DFT results

[r²SCAN+rVV10] Y4RhSe2 [Cmcm]: shortest Y–Rh distance = 2.77 Å, shortest Y–Se distance = 2.82 Å
[r²SCAN] Cr4InGeC2 [P-6m2]: real part of the dielectric function at 633 nm = 8.0, imaginary relative permittivity (2nk) at 633 nm = 22
[r²SCAN] RhZnSb [F-43m, No. 216], neutral zinc vacancy, supercell size: 24 atoms: mean outward relaxation of the nearest neighbours around the defect = 0.052 Å, largest displacement of a host atom = 0.052 Å
[r²SCAN with HSE06 band edges] Ge(SeO3)2 [Pa-3, No. 205], fluorine incorporated on the oxygen sublattice, in the growth limit that most favours this defect: formation energy for E_F in the middle of the band gap = 0.84 eV
[r²SCAN] Eu6NpO12 [R-3], 151Eu Mössbauer spectrum: Eu isomer shift relative to EuF3 = 1.0 mm/s
[M06-SX] RbSrCO3F [P-6m2], +2% biaxial strain in the (10-10) plane, other dimensions held: calculated minimum direct band gap = 6.069 eV
[r²SCAN with HSE06 band edges] chalcopyrite MgGeP2, germanium on the phosphorus site, in the growth limit that most favours this defect: formation energy (charge +2, Fermi level at VBM) = 1.45 eV, formation energy (charge +1, Fermi level at VBM) = 1.26 eV, formation energy (charge 0, Fermi level at VBM) = 1.54 eV, formation energy (charge -1, Fermi level at VBM) = 2.59 eV
[r²SCAN+rVV10] NbRh3(100) [Pm-3m] on a PbTe(110) [Fm-3m] substrate, fit 3 (remark: this method failed a lab check: work of separation): ideal work of separation (W_sep) = 2.65 J/m2
[HSE06] MgCoSi2O6 orthopyroxene: calculated VBM–CBM gap = 4.91 eV
[r²SCAN] Ag3CrO6 [Cmc21, No. 36]: m(Cr) = -0.05 μB
[r²SCAN+rVV10 shifted to the HSE06 gap] C16H13BrO4 [P-1, No. 2]: long-wavelength index of refraction = 1.81, high-frequency dielectric constant = 3.28, refractive index at 589 nm = 1.87, double refraction at long wavelengths = 0.361, birefringence at a wavelength of 589 nm = 0.431, Abbe no. = 18
[r²SCAN] Ba(O2)3 [C2/c] (remark: may be too low, without LO-TO splitting): upper limit of the phonon spectrum = 1389 cm^-1
[r²SCAN] Li2HfO3 [C2/c, No. 15]: number of electrons in occupied 5d states per Hf atom = 1.8, occupied Hf 5d band center relative to the valence band maximum = -2.93 eV, number of electrons in occupied 2p states per O atom = 5.1, occupied O 2p band center relative to the valence band maximum = -1.82 eV
[r²SCAN] In2WO6 [P2/c, No. 13]: electron effective mass m* = 1.80 mₑ
[r²SCAN] melt-quenched amorphous Mo50Ta18Si32 (remark: a learned potential made the glass; this method failed its lab check): total thermal conductivity (300 K) = 4.71 W/(m K), electronic contribution to the thermal conductivity at 300 K = 4.17 W/(m K), lattice thermal conductivity κ_L at 300 K = 0.54 W/(m K)
[r²SCAN+rVV10] Ca2MnCl6 [R-3, No. 148]: average volume per atom = 25.7 Å^3/atom
[r²SCAN+rVV10] K2PdAs2 [Cmcm, No. 63], absolute temperature 300 K: median phonon mean free path for heat conduction = 18 nm, median group velocity of heat-carrying phonons = 1.8 km/s, median lifetime of heat-carrying phonons = 9.1 ps
[r²SCAN+rVV10] Ca4SnSe5 [C2/m, No. 12]: formation energy per atom = -1.94 eV/atom
[r²SCAN] Ca2CrPt7P3 [I-4m2, No. 119]: bulk modulus K = 165 GPa
[r²SCAN] CoPt2 [I4/mmm], (103) surface, ending in CoPt2 over CoPt2: change in distance of the outermost Pt atoms from the slab midplane on relaxation = 0.00 Å, change in distance of the outermost Co atoms from the slab midplane on relaxation = -0.05 Å
[r²SCAN] stannite Cu2FeSnS4: centroid of the Cu-projected phonon DOS = 116 cm^-1, centroid of the Fe-projected phonon DOS = 175 cm^-1, centroid of the Sn-projected phonon DOS = 137 cm^-1, centroid of the S-projected phonon DOS = 262 cm^-1
[GGA-PBEsol] Gd2C [R-3m], -3% uniaxial strain along [0001]: total magnetic moment per atom = 5.12 μB/atom [measured: unstrained Gd2C (anti-CdCl2-type layered rhombohedral, R-3m): saturation moment per atom = 5.2 μB (single crystal, 2 K, vibrating sample magnetometry)]
[r²SCAN] TiRhGa [P-62m, No. 189]: real part of the dielectric function at 633 nm = 13, imaginary relative permittivity (2nk) at 633 nm = 29
[vdW-DF2] CrCl3 [C2/m]: local spin moment on Cr = 2.69 μB [measured: CrCl3 (vacancy-ordered CdCl2 type): ordered moment = 3 μB (for Cr)]